Computed values

Compound  Symmetry  Case  experiment  Functional  Remark  Result
Mo2PaSrO8  I-4  -  -  r2SCAN+U shifted to the HSE06 gap  -  n(E ⊥ c) at 589 nm 2.71; n (E ∥ c, λ = 589 nm) 2.08
Pd6CrTe  P4/mmm  -  -  r2SCAN  -  elastic constant C11 199 GPa; elastic constant C12 135 GPa; elastic constant C13 138 GPa; elastic constant C33 185 GPa; elastic constant C44 56.3 GPa; elastic constant C66 57.7 GPa
In2NiO5  Pnma  -  -  r2SCAN+U  -  V/N 11.1 Å³/atom
kagome-staircase nickel orthovanadate  -  at T = 600 K  -  r2SCAN+U  -  wavenumber below which vibrational modes carry 50% of the heat current 76 cm-1; wavenumber below which vibrational modes carry 90% of the heat current 157 cm-1
Cu4GeS4  P21/c  -  -  r2SCAN shifted to the HSE06 gap  -  calculated energy difference ΔE (absorption onset minus band gap) 0.07 eV; absorption threshold for vertical transitions at α = 10 μm⁻¹ 2.44 eV; α_dir(589 nm) 7.6 per μm; theoretical maximum power conversion efficiency of a 0.5 μm thick solar cell from direct absorption 30.9 %
RbScSe2O6  P6_3mc  single point on the r2SCAN geometry  optical gap 4.9 eV (298 K, UV-vis diffuse reflectance)  CAM-B3LYP  -  calculated direct gap E_g^dir 9.15 eV
Cu3PSe3S  Cm  H interstitial defect  -  r2SCAN with HSE06 band edges  -  E_ZPL (hole capture, initial charge 0) 0.90 eV; E_rel (h⁺ capture at q = 0) 0.27 eV; average phonon energy ⟨ħω⟩ for hole trapping at a defect of charge 0 24 meV; lower bound to the Huang-Rhys S factor for hole capture at a centre in charge state 0 11.1; classical hole capture barrier from the configuration coordinate diagram (initial charge 0) 0.36 eV; peak emission energy E_em for hole capture at charge 0 (if radiative) 0.63 eV
ScSmS2  R-3m  -  -  the free ion's multiplets  -  μ_eff (free f ion, 300 K) 1.6 μ_B
BiNa5Te4  Immm  -  -  r2SCAN+rVV10  -  m_h* (∥ b) 0.16 m_0; effective mass of holes in the a direction 1.0 m_0
TiPtAu2  Cmcm  -  -  PBEsol  -  V/N 15.9 Å³/atom
β-digallium triselenide  Cc  Se self-interstitial  -  r2SCAN with HSE06 band edges  further charges may be stable  ZPL energy for electron capture by the +1 charge state 1.57 eV; relaxation energy E_rel (electron capture, initial charge +1) 0.59 eV; average phonon energy for electron capture in charge state +1 16 meV; lower bound to the Huang-Rhys S factor for electron capture at a centre in charge state +1 36.6; classical barrier for nonradiative electron capture in the +1 charge state 0.41 eV; free-to-bound emission peak (radiative electron capture, initial q = +1) 0.98 eV
cubic Mg2Ge(110) deposited on cubic MgSe2(100)  -  -  -  r2SCAN+rVV10 with HSE06 band edges  -  valence band lineup (Mg2Ge measured from MgSe2) 1.91 eV; conduction band lineup (Mg2Ge measured from MgSe2) -0.332 eV
CdGeN2  I-42d  at 300 K  -  r2SCAN  -  phonon thermal conductivity along the a axis 28 W m⁻¹ K⁻¹; κ_L along b 28 W m⁻¹ K⁻¹; c-axis lattice thermal conductivity 25 W m⁻¹ K⁻¹
Zr(AsO4)F  C2/m  -  -  r2SCAN  -  phonon cutoff frequency 1046 cm-1; highest zone-center longitudinal optical phonon frequency 1046 cm-1; mean phonon frequency 394 cm-1; Debye temperature θ_D from the average phonon frequency 756 K; largest frequency gap in the phonon band structure 158 cm-1; energy of zero-point lattice vibrations 73.3 meV/atom
Ir2Sc2Ba3O12  Pn-3m  -  -  r2SCAN  -  V/N 13.8 Å³/atom
Au2RhSc3  P4/mmm  -  -  r2SCAN  -  ε_1 at 633 nm -3.6; imaginary relative permittivity (2nk) at 633 nm 5.9
Na2Sb2(C2O4)F6  C2/c  electrons  -  r2SCAN + SOC  The electrons are so heavy that they may hop rather than move in bands, which the calculation assumes  S (900 K, doping 1e+18 cm⁻³) -768 μV/K; S (900 K, doping 1e+19 cm⁻³) -570 μV/K; S (900 K, doping 1e+20 cm⁻³) -371 μV/K; S (900 K, doping 1e+21 cm⁻³) -168 μV/K
tetragonal WO3  P4/ncc  -  WO3 (P21/c): electronic permittivity 5 (300 K), refractive index 2.3, size of the birefringence 0.42 (single crystal, 298 K, maximum birefringence, modified Chaulnes method)  HSE06  -  ε_∞ 5.26; refractive index (RI) 2.29; linear birefringence 0.386; reflectivity below the band gap 0.154; electronic polarizability α_e 7.58 Å³ per formula unit
cubic V3Sb(100) on top of orthorhombic ScSi(001)  -  -  -  r2SCAN+rVV10  -  interface separation energy 3.03 J m⁻²; shortest nearest-neighbor distance across the interface 2.36 Å; ΔΦ (V3Sb relative to ScSi) -0.23 eV
VNbB4  Pmma  superlattice period 2 + 2  -  PBEsol  -  elastic Debye temperature θ_D 988.1 K
MnSb4SeS6  C2/m  -  -  r2SCAN+rVV10  -  elastic constant C11 68.2 GPa; elastic constant C12 31.5 GPa; elastic constant C13 13.7 GPa; elastic constant C22 97.4 GPa; elastic constant C23 15.3 GPa; elastic constant C33 36.5 GPa
Ag6TaVS8  P-4m2  -  -  r2SCAN + SOC  The undoped crystal's own electrons and holes change the coefficient by 10 μV/K or more up to 10¹⁸ per cm³ at 900 K, and the second set's often at heavier doping and lower temperature too. Those values hang on the gap, and on giving electrons and holes the same relaxation time. r2SCAN usually makes a gap too narrow. HSE06 gives these bands a gap of 1.84 eV  intrinsic charge-carrier density (n_i, 600 K) 3.4e+16 cm^-3; intrinsic charge-carrier density (n_i, 900 K) 1.5e+18 cm^-3
ScCuTe2  I-42d  -  -  SevenNet-l3i5 (machine-learned potential)  -  arithmetic mean of the Voigt and Reuss shear moduli 7.89 GPa; Young's modulus (Voigt–Reuss–Hill average) 22.10 GPa; second-order elastic constant C11 44.37 GPa; second-order elastic constant C12 32.57 GPa; second-order elastic constant C13 34.06 GPa; second-order elastic constant C33 43.14 GPa
C12H4Cl8CrN2  C2/c  -  -  HSE06  -  calculated direct gap E_g^dir 2.16 eV; calculated E_gap with SO coupling 2.12 eV
AlZn16Y2  R3m  -  -  r2SCAN  -  V/N 15.5 Å³/atom
potassium tetrafluoroargentate(II)  P2_1/c  -  -  r2SCAN  -  bulk modulus 35 GPa
BeSiB2As4(114) surface  I-4  -  -  r2SCAN  may be polar  specific surface energy 1.33 J m⁻²
PtNi2Si  I4/mcm  -  -  HSE06  -  calculated bandgap energy 0.00 eV
PtBi4Te3  R3m  -  -  r2SCAN+rVV10  -  bulk modulus 47 GPa
InAsTe  Pnma  -  InAsTe (cubic): density 6.1 g/cm³ (calculated from lattice parameter, X-ray diffraction)  r2SCAN+rVV10  -  ρ 5.81 g/cc; energy above the lowest-energy combination of other phases 69 meV/atom; atomisation energy per atom 2.98 eV per atom
Al2Pd2Ce  P4/nmm  -  -  r2SCAN  -  d(log moment)/d(log volume) 0.54; bulk modulus (K) 101 GPa
Cd2BeSTe2  I-4m2  -  -  HSE06@PBE  -  calculated bandgap energy 1.73 eV